β-Li3TaO4 in C2/c; DFT-r2SCAN; vibrational entropy S_vib at T = 50 K: 6.4 J/(mol K); vibrational entropy S_vib at T = 100 K: 25.6 J/(mol K); vibrational entropy S_vib at T = 200 K: 82.4 J/(mol K); vibrational entropy S_vib at T = 298 K: 135.2 J/(mol K); vibrational entropy S_vib at T = 600 K: 253.6 J/(mol K); vibrational entropy S_vib at T = 1000 K: 350.4 J/(mol K)
hcp Cu in P63/mmc; PET-OMAD-S (machine-learned potential); lowest zone-centre optic mode frequency (negative when imaginary): 105.2 cm⁻¹; average linear CTE at 300 K: 15.89 10⁻⁶/K; in-plane (⊥ c) coefficient of linear thermal expansion at 300 K: 14.96 10⁻⁶/K; linear thermal expansion coefficient parallel to the c axis at 300 K: 17.76 10⁻⁶/K; macroscopic Grüneisen parameter at 300 K: 2.088; Cp (300 K): 24.23 J/(mol K) [lab value: Cu (Fm-3m): linear thermal expansion coefficient 17 10⁻⁶/K (annealed), linear thermal expansion coefficient 16.5 10⁻⁶/K (298 K, CRC Handbook value), Grüneisen parameter 1.98 (standard conditions); Cu (cubic, Fm-3m): linear thermal expansion coefficient 17 10⁻⁶/K (298 K); Cu (fcc, Fm-3m): heat capacity 24.5 J/(mol K) (293 K)]
N2 V3 in #167; r²SCAN, harmonic, at constant volume; constant-volume heat capacity at 298 K (r2SCAN, harmonic approximation): 91.5 J/(mol K)
C20H8NiS12 in #2; r²SCAN+rVV10; E_above_hull: 231 meV atom⁻¹; E_coh: 5.10 eV/atom; electronic density of states at the Fermi level N(E_F): 0.08 per eV per atom; bare linear specific-heat coefficient γ_b: 7.4 mJ/(mol K²); density ρ: 2.02 g cm⁻³
Ba2In3Sn4 in Cmce; DFT-r2SCAN; E_above_hull: 42 meV atom⁻¹; E_coh: 3.16 eV/atom; electronic density of states at the Fermi level N(E_F): 0.42 per eV per atom; bare linear specific-heat coefficient γ_b: 8.82 mJ/(mol K²); density ρ: 6.59 g cm⁻³; ΔE_f with SOC: -0.464 eV/atom
Ta4MnP in P4/mcc; PBEsol+DMFT; linear specific heat coefficient γ: 16.098 mJ/(mol K²)
Co1 Mo2 W2 in #1; PBEsol+DMFT; linear specific heat coefficient γ: 29.415 mJ/(mol K²)
IrCoAl2 in P4/mmm, on the lattice of IrCoGa2; PBEsol+DMFT; linear specific heat coefficient γ: 5.692 mJ/(mol K²)
ordered IrIn0.5Al0.5 in #123; DFT-r2SCAN; E_above_hull: 42 meV atom⁻¹; E_coh: 5.64 eV/atom; electronic density of states at the Fermi level N(E_F): 0.32 per eV per atom; bare linear specific-heat coefficient γ_b: 1.50 mJ/(mol K²); density ρ: 14.46 g cm⁻³; ΔE_f with SOC: -0.555 eV/atom
Mg1 Rh2 Y2 in #71; PBEsol+DMFT; linear specific heat coefficient γ: 7.095 mJ/(mol K²)
Ir1 K2 O12 Ta3 in #166; DFT-r2SCAN; E_above_hull: 85 meV atom⁻¹; E_coh: 6.03 eV/atom; electronic density of states at the Fermi level N(E_F): 0.29 per eV per atom; bare linear specific-heat coefficient γ_b: 12.4 mJ/(mol K²); density ρ: 5.98 g cm⁻³; ΔE_f with SOC: -2.322 eV/atom
Zr6Cu5Al in Immm; DFT-r2SCAN; E_above_hull: 75 meV atom⁻¹; E_coh: 4.93 eV/atom; electronic density of states at the Fermi level N(E_F): 0.71 per eV per atom; bare linear specific-heat coefficient γ_b: 20.0 mJ/(mol K²); density ρ: 6.97 g cm⁻³
Ag1 Ge1 Sn1 Te3 in #11; r²SCAN+rVV10; E_above_hull: 93 meV atom⁻¹; E_coh: 3.10 eV/atom; electronic density of states at the Fermi level N(E_F): 0.30 per eV per atom; bare linear specific-heat coefficient γ_b: 4.20 mJ/(mol K²); density ρ: 6.75 g cm⁻³; ΔE_f with SOC: -0.065 eV/atom
Ni2 Sc1 in #227; DFT-r2SCAN; E_above_hull: 0.0 meV atom⁻¹; E_coh: 4.93 eV/atom; electronic density of states at the Fermi level N(E_F): 0.63 per eV per atom; bare linear specific-heat coefficient γ_b: 4.41 mJ/(mol K²); density ρ: 6.71 g cm⁻³
Cr1 In5 Mg1 in #123; DFT-r2SCAN; E_above_hull: 65 meV atom⁻¹; E_coh: 2.44 eV/atom; electronic density of states at the Fermi level N(E_F): 0.39 per eV per atom; bare linear specific-heat coefficient γ_b: 6.51 mJ/(mol K²); density ρ: 6.49 g cm⁻³
Mn4FeGa in C2/m; PBEsol+DMFT; linear specific heat coefficient γ: 72.06 mJ/(mol K²)
Au5 Pd4 in #139; DFT-r2SCAN; E_above_hull: 10 meV atom⁻¹; E_coh: 3.82 eV/atom; electronic density of states at the Fermi level N(E_F): 0.41 per eV per atom; bare linear specific-heat coefficient γ_b: 8.73 mJ/(mol K²); density ρ: 15.96 g cm⁻³; ΔE_f with SOC: -0.110 eV/atom
amorphous (Al2O3)0.292(La2O3)0.246(HfO2)0.462; r²SCAN+rVV10 (remark: a learned potential made the glass); lattice vibrational entropy at 300 K: 2.38 k_B per atom; zero-point energy per atom: 70.2 meV atom⁻¹
Ga1 Mn4 Ti5 in #123; DFT-r2SCAN; E_coh: 4.14 eV/atom; electronic density of states at the Fermi level N(E_F): 0.66 per eV per atom; bare linear specific-heat coefficient γ_b: 15.7 mJ/(mol K²); density ρ: 6.27 g cm⁻³
Bi2 In2 Y5 in #64; r²SCAN+rVV10; E_above_hull: 0.0 meV atom⁻¹; E_coh: 4.43 eV/atom; electronic density of states at the Fermi level N(E_F): 0.40 per eV per atom; bare linear specific-heat coefficient γ_b: 8.55 mJ/(mol K²); density ρ: 6.92 g cm⁻³; ΔE_f with SOC: -0.849 eV/atom
C2 Te1 Tm2 in #12; r²SCAN+rVV10, harmonic; r2SCAN first phonon gap ω_top/ω_bottom (no gap = 1): 1.73; E_ZPE (r2SCAN): 54.7 meV atom⁻¹; vibrational contribution to the entropy at 298 K using the r²SCAN functional: 153.0 J/(mol K)
Ag1 Co1 F6 Rh1 in #149; r²SCAN+U; heat capacity C_v at 50 K: 46.8 J/(mol K); heat capacity C_v at 100 K: 99.0 J/(mol K); heat capacity C_v at 200 K: 162.0 J/(mol K); heat capacity C_v at 298 K: 190.8 J/(mol K); heat capacity C_v at 600 K: 215.1 J/(mol K); heat capacity C_v at 1000 K: 220.5 J/(mol K)
VS2 in P63/mmc, on the lattice of NbS2; PBEsol+DMFT; linear specific heat coefficient γ: 15.267 mJ/(mol K²)
Na1 Se2 V1 in #166; DFT-r2SCAN; vibrational entropy S_vib at T = 50 K: 13.2 J/(mol K); vibrational entropy S_vib at T = 100 K: 47.2 J/(mol K); vibrational entropy S_vib at T = 200 K: 102.8 J/(mol K); vibrational entropy S_vib at T = 298 K: 140.0 J/(mol K); vibrational entropy S_vib at T = 600 K: 208.0 J/(mol K); vibrational entropy S_vib at T = 1000 K: 258.4 J/(mol K)
amorphous Si0.84Ba0.06Al0.05B0.05O0.93N0.64; r²SCAN+rVV10 (remark: a learned potential made the glass); lattice vibrational entropy at 300 K: 1.56 k_B per atom; zero-point energy per atom: 105 meV atom⁻¹
CoNb2S6 in P-1; r²SCAN+rVV10; vibrational entropy S_vib at T = 50 K: 17.1 J/(mol K); vibrational entropy S_vib at T = 100 K: 58.5 J/(mol K); vibrational entropy S_vib at T = 200 K: 151.2 J/(mol K); vibrational entropy S_vib at T = 298 K: 224.1 J/(mol K); vibrational entropy S_vib at T = 600 K: 369.9 J/(mol K); vibrational entropy S_vib at T = 1000 K: 482.4 J/(mol K)
YPt2GaAl in I-4m2; DFT-r2SCAN; E_above_hull: 60 meV atom⁻¹; E_coh: 5.49 eV/atom; electronic density of states at the Fermi level N(E_F): 0.51 per eV per atom; bare linear specific-heat coefficient γ_b: 6.00 mJ/(mol K²); density ρ: 10.34 g cm⁻³; ΔE_f with SOC: -1.091 eV/atom
As1 Au1 Ca1 in #194; DFT-r2SCAN; vibrational entropy S_vib at T = 50 K: 22.2 J/(mol K); vibrational entropy S_vib at T = 100 K: 54.3 J/(mol K); vibrational entropy S_vib at T = 200 K: 98.7 J/(mol K); vibrational entropy S_vib at T = 298 K: 126.9 J/(mol K); vibrational entropy S_vib at T = 600 K: 178.5 J/(mol K); vibrational entropy S_vib at T = 1000 K: 216.3 J/(mol K)
Ba1 Ce2 O4 in #62; r²SCAN+U; vibrational entropy S_vib at T = 50 K: 19.6 J/(mol K); vibrational entropy S_vib at T = 100 K: 62.3 J/(mol K); vibrational entropy S_vib at T = 200 K: 140.7 J/(mol K); vibrational entropy S_vib at T = 298 K: 198.8 J/(mol K); vibrational entropy S_vib at T = 600 K: 313.6 J/(mol K); vibrational entropy S_vib at T = 1000 K: 400.4 J/(mol K)
cobalt metal (Co), (0001)-cut slab, about 10 Å thick, with Rh for the outermost Co; PBEsol+DMFT; linear specific heat coefficient γ: 9.100 mJ/(mol K²)
BaZn6Ga12 in R-3m; DFT-r2SCAN; E_above_hull: 140 meV atom⁻¹; E_coh: 2.37 eV/atom; electronic density of states at the Fermi level N(E_F): 0.32 per eV per atom; bare linear specific-heat coefficient γ_b: 14.2 mJ/(mol K²); density ρ: 6.29 g cm⁻³
amorphous C56H44 (density 2.476 g/cm³); r²SCAN+rVV10 (remark: a learned potential made the glass; the glass is under strong stress); lattice vibrational entropy at 300 K: 0.370 k_B per atom; zero-point energy per atom: 249 meV atom⁻¹